{"formula": "MgNiO3", "sg": "R-3", "case": "(01-12) surface, ending in O over O and Mg", "xc": "r²SCAN+U", "filled surface states above valence top [eV]": 0.41, "empty surface states below conduction bottom [eV]": 0.33, "tensile surface stress averaged over directions [N/m]": 0.5}
{"formula": "hexagonal Mg2Ca", "sg": "P63/mmc", "xc": "DFT (r2SCAN)", "formation energy [eV/atom]": -0.13, "lab value": "formation enthalpy = -39.4 kJ/mol (by acid solution calorimetry)"}
{"formula": "orthorhombic AlCo5Si2", "sg": "Immm", "xc": "DFT-PBEsol", "bulk modulus [GPa]": 224}
{"formula": "ZrHfO4", "sg": "Pc", "case": "C-La pair (C_O–La_Zr), an ordered alloy", "xc": "PBE0", "remark": "the host may rearrange around C_O–La_Zr(+3)", "transition level above valence band (+3/+1) [eV]": 3.30}
{"formula": "orthorhombic Ga5Ir6Mn", "sg": "Immm", "xc": "DFT (r2SCAN)", "states at Fermi level with spin-orbit coupling [per eV per atom]": 0.16}
{"formula": "orthorhombic Sc2Te3", "sg": "Immm", "xc": "r²SCAN+rVV10", "volume [Å³/atom]": 30.0, "lab value": "Sc2Te3 (Fddd): volume = 29.41 Å³/atom (298 K, diffraction)"}
{"formula": "YAl2", "sg": "Fd-3m", "case": "(211) surface", "xc": "DFT (r2SCAN)", "surface energy [J/m2]": 1.43}
{"formula": "triclinic TaBiO4", "case": "at 300 K", "xc": "DFT (r2SCAN)", "frequency below which heat is carried in 100 nm grains (50%) [cm-1]": 69, "frequency below which heat is carried in 100 nm grains (90%) [cm-1]": 346}